{"compound": "F6NS2Sb", "space_group": "C2/m", "method": "HSE06 hybrid DFT", "computed band-gap energy [eV]": 3.47}
{"compound": "Ni3O", "space_group": "P6322", "method": "DFT (PBE)", "computed band-gap energy [eV]": 0.00}
{"compound": "ordered FeS0.5Se0.5", "space_group": "P21/m", "system": "nanosheet, 1 layer", "method": "r2SCAN+rVV10", "remark": "doubtful", "computed band-gap energy [eV]": 0.00}
{"compound": "ordered In0.5Ga0.5N", "space_group": "P-4m2", "method": "HSE06@PBE", "computed band-gap energy [eV]": 1.34, "lab value": "In0.5Ga0.5N (alloy, wurtzite, P63mc): band gap = 1.75 eV (film, 295 K, optical absorption)"}
{"compound": "AlBAs2", "space_group": "P-4m2", "system": "+0.5% uniaxial strain along [100]", "method": "optB88-vdW", "computed band-gap energy [eV]": 0.66}
{"compound": "ordered LiBr0.25Cl0.75", "space_group": "Pm-3m", "method": "HSE06 hybrid DFT", "computed band-gap energy [eV]": 7.30}
{"compound": "BaF6HgPb", "space_group": "P3m1", "method": "DD-r2SCANH with spin-orbit coupling", "computed band-gap energy [eV]": 5.36}
{"compound": "ordered Ga2Se0.5S2.5", "space_group": "P1", "method": "DD-RSH-CAM with spin-orbit coupling", "computed band-gap energy [eV]": 3.37}
{"compound": "Li2BaSi3", "space_group": "P6/mmm", "method": "r2SCAN meta-GGA", "computed band-gap energy [eV]": 0.00}
{"compound": "hexagonal diamond silicon", "space_group": "P63/mmc", "system": "+3% biaxial strain in the (0001) plane", "method": "r2SCAN meta-GGA", "computed band-gap energy [eV]": 0.58, "lab value": "unstrained Si (4-layer polytype, P63/mmc): band gap = 1.2 eV (optical transmission)"}
{"compound": "Mg7Pb4Pd", "space_group": "P-43m", "method": "r2SCAN meta-GGA", "computed band-gap energy [eV]": 0.00}
{"compound": "lithium magnesium germanate", "space_group": "Pmn21", "method": "HSE06 hybrid DFT", "computed band-gap energy [eV]": 5.85, "lab value": "band gap = 5.47 eV (orthorhombic Pmn2_1, powder, 300 K, diffuse reflectance spectroscopy)"}
{"compound": "Ba2O6ThZr", "space_group": "Fm-3m", "method": "HSE06 hybrid DFT", "computed band-gap energy [eV]": 5.21}
{"compound": "calcite LuBO3", "space_group": "R-3c", "method": "DFT (PBE)", "computed band-gap energy [eV]": 4.97}
{"compound": "BaO2Ra", "space_group": "P4/mmm", "method": "HSE06 hybrid DFT", "computed band-gap energy [eV]": 3.06}
{"compound": "CsH", "space_group": "I41/amd", "method": "HSE06 hybrid DFT", "computed band-gap energy [eV]": 3.02, "lab value": "CsH (Fm-3m): band gap = 4.4 eV (at zero pressure)"}
{"compound": "As4Nb2P3SbTa2", "space_group": "Cm", "method": "DFT (PBEsol)", "computed band-gap energy [eV]": 0.00}
{"compound": "silver niobate", "space_group": "P4mm", "method": "HSE06 hybrid DFT", "computed band-gap energy [eV]": 2.78, "lab value": "AgNbO3 (perovskite): band gap = 2.8 eV"}
{"compound": "aluminum", "system": "thin film exposing the (0001) face, about 12 Å thick", "method": "DFT-LDA", "computed band-gap energy [eV]": 0.00}
{"compound": "calcite-type indium borate", "space_group": "R-3c", "method": "PBE0@PBE", "computed band-gap energy [eV]": 5.42, "lab value": "band gap = 5.3 eV (calcite type, powder)"}
{"compound": "Na4O12Ti5", "space_group": "P-3", "method": "HSE06 hybrid DFT", "computed band-gap energy [eV]": 4.21}
{"compound": "S11SeV6", "space_group": "P31m", "method": "r2SCAN+rVV10", "computed band-gap energy [eV]": 0.00}
{"compound": "AsNaS2", "space_group": "Cc", "method": "HSE06 hybrid DFT", "computed band-gap energy [eV]": 2.19, "lab value": "AsNaS2 (P21/c): band gap = 2.23 eV"}
{"compound": "fluorite cadmium fluoride", "space_group": "Fm-3m", "method": "PBE0@PBE", "computed band-gap energy [eV]": 5.90, "lab value": "band gap = 7.8 eV (an indirect gap, at an unstated temperature)"}
{"compound": "Hg3ZnBr4", "space_group": "P-1", "method": "HSE06 hybrid DFT", "computed band-gap energy [eV]": 2.42}
{"compound": "Zn(OH)2·H2O", "space_group": "Pc", "method": "HSE06 hybrid DFT", "computed band-gap energy [eV]": 4.84}
{"compound": "BC3CoSc3", "space_group": "Cm", "system": "+1.5% uniaxial strain along [100]", "method": "DFT-LDA", "computed band-gap energy [eV]": 0.00}
{"compound": "BrCuSeTe", "space_group": "P21/c", "method": "an optimally tuned hybrid with spin-orbit coupling", "computed band-gap energy [eV]": 1.98}
{"compound": "HfInN4Ta", "space_group": "Ima2", "method": "HSE06 hybrid DFT", "computed band-gap energy [eV]": 1.77}
{"compound": "Ir2O6Rb", "space_group": "Fd-3m", "method": "DFT (PBE)", "computed band-gap energy [eV]": 0.00}
{"compound": "Cs2LiNbS4", "space_group": "P-1", "method": "HSEsol", "computed band-gap energy [eV]": 3.42}
{"compound": "Cd2In2LaLu", "space_group": "P3m1", "method": "r2SCAN meta-GGA", "computed band-gap energy [eV]": 0.00}